DFT results

We ran r2SCAN+rVV10 with HSE06 band edges on interstitial H in SiAs4Se8 in F-43m (in the growth that favours it most) and found that its defect formation energy at mid-gap is 1.18 eV. When interstitial Ti in monoclinic ZrO2 in P21/c is calculated with r2SCAN with HSE06 band edges, the unpaired electron number in the q = +4 state is 0.00, the unpaired electron number in the q = +3 state is 1, the unpaired electron number in the q = +2 state is 0.00, the unpaired electron number in the q = +1 state is 1, the unpaired electron number in the q = -1 state is 1 and the unpaired electron number in the q = -2 state is 0.00. We ran DFT (r2SCAN) on Tl2AuF8 in C2/m and found that its energy separation to the next valence band of the same spin is 1.43 eV. When Rh2GaAl in P4/mmm is calculated with DFT (r2SCAN), the ε2 at 0.5 eV excluding the intraband (Drude) term is 11, the ε2 at 0.75 eV excluding the intraband (Drude) term is 19, the ε2 at 1 eV excluding the intraband (Drude) term is 20, the ε2 at 1.25 eV excluding the intraband (Drude) term is 18, the ε2 at 1.5 eV excluding the intraband (Drude) term is 15 and the ε2 at 2 eV excluding the intraband (Drude) term is 14. When Ca3Pt2Ga in Fd-3m is calculated with DFT (r2SCAN), the bulk modulus K is 66 GPa. When Mn3GeN in I4/mcm is calculated with DFT (r2SCAN), the volume-normalised absorption cross-section of a small spherical particle in water over 400–700 nm is 16 μm²/μm³ and the volume-normalised absorption cross-section of a small spherical particle in water over 700–1350 nm is 5.6 μm²/μm³. We ran r2SCAN shifted to the HSE06 gap on Li3Ru2O6 in C2/m and found that its direct absorption onset at α = 10 μm⁻¹ is 1.53 eV and its theoretical maximum power conversion efficiency of a 0.5 μm thick solar cell from direct absorption is 30.2 %. When A15 Mo3Pt is calculated with PET-OMAD-S (machine-learned potential), the Poisson's ratio (Voigt–Reuss–Hill average) is 0.338, the isotropic aggregate VP is 5.503 km/s, the isotropic aggregate VS is 2.725 km/s and the elastic Debye temperature θD is 367.6 K. When Ca2GaRhO5 in Cmc21 is calculated with r2SCAN shifted to the HSE06 gap, the direct absorption onset at α = 1 μm⁻¹ is 3.46 eV, the calculated E_onset − Eg is 0.14 eV, the direct absorption onset at α = 10 μm⁻¹ is 3.74 eV, the direct optical absorption coefficient α at λ = 589 nm is 0.00 per μm and the theoretical maximum power conversion efficiency of a 0.5 μm thick solar cell from direct absorption is 1.5 %. We ran hybrid DFT (HSE06) on C8H3BrO4Zn in P21/c and found that its calculated band gap is 4.20 eV. We ran DFT (r2SCAN) on YAlS3 in Pnma and found that its second-order elastic constant C11 is 158 GPa, its second-order elastic constant C12 is 68.4 GPa, its second-order elastic constant C13 is 64.3 GPa, its second-order elastic constant C22 is 137 GPa, its second-order elastic constant C23 is 59.0 GPa and its second-order elastic constant C33 is 138 GPa. When Ga on La's site in La2CuGaSe5 in Cmc21 (site 4a at 0 0.12 0, in the growth that favours it most) is calculated with r2SCAN+rVV10 with HSE06 band edges (remark: further charges may be stable), the defect formation energy at mid-gap is 1.36 eV. When Li5NpO6 in C2/m is calculated with DFT (r2SCAN), the hole effective mass along [10−1] is 1.0 m_0, the hole effective mass along the b axis is 3.6 m_0 and the hole effective mass along [101] is 5.0 m_0. When K3CrF6 in Fm-3m is calculated with r2SCAN+U, the principal EFG component Vzz at the Cr site is 0.00 ×10²¹ V/m², the principal EFG component Vzz at the F site is 6.27 ×10²¹ V/m² and the EFG asymmetry (F) is 0.00. When Li2CeNdO2Te2 in P4mm is calculated with hybrid DFT (HSE06) (remark: 4f levels left out), the calculated minimum direct band gap is 2.68 eV. When Pd8BAs2 in C2/m is calculated with DFT (r2SCAN), the ε2 at 0.5 eV excluding the intraband (Drude) term is 41, the ε2 at 0.75 eV excluding the intraband (Drude) term is 32, the ε2 at 1 eV excluding the intraband (Drude) term is 34, the ε2 at 1.25 eV excluding the intraband (Drude) term is 32, the ε2 at 1.5 eV excluding the intraband (Drude) term is 26 and the ε2 at 2 eV excluding the intraband (Drude) term is 17. We ran r2SCAN+rVV10 on cubic Pt(110)/orthorhombic Sr2Nb2O7(010) (remark: this method failed a lab check: work of separation) and found that its separation work is 1.31 J/m2. We ran DFT (r2SCAN) on W3Ta2C5 in P-6m2 (on the lattice of W3Mo2C5) and found that its average nearest-neighbour interatomic distance is 2.179 Å and its ⟨d⟩ from the Ta site to its 6 NNs is 2.236 Å. We ran DFT (r2SCAN) on Ti5Si2As in I4/mcm and found that its ħω_p is 2.55 eV, its rms Fermi velocity ⟨v_F²⟩^(1/2) is 2.07 ×10⁵ m/s, its figure of merit ρ0λ is 16.7 ×10⁻¹⁶ Ω m², its ωp,min is 2.50 eV, its highest plasma frequency ωp in any direction is 2.58 eV and its resistivity scaling figure of merit ρλ for the best axis is 16.3 ×10⁻¹⁶ Ω m². When dicalcium stannate in Cmce is calculated with DFT (PBEsol), the mean atomic volume is 13.5 Å3/atom. Measurements on Ca2SnO4 (Pbam) find a volume of 13.02 Å³/atom (diffraction). We ran DFT (r2SCAN) on ErNiAl4 in Cmcm and found that its optical dielectric constant (real part, 633 nm) is 0.83 and its imaginary permittivity ε″ at 633 nm is 25. We ran DFT (r2SCAN) on LaRuGa2 in P21/m and found that its reflectance at a wavelength of 450 nm is 50 %, its reflectance at a wavelength of 550 nm is 54 %, its reflectance at a wavelength of 633 nm is 54 % and its reflectance at a wavelength of 650 nm is 53 %. We ran DFT (r2SCAN) on LiB6C in Amm2 (at 300 K) and found that its lattice thermal conductivity κL in the a direction is 59 W/(m·K), its κL along b is 42 W/(m·K) and its c-axis lattice thermal conductivity is 66 W/(m·K). We ran DFT (r2SCAN) on BaIn4 in P-1 and found that its D(EF) is 0.29 per eV per atom.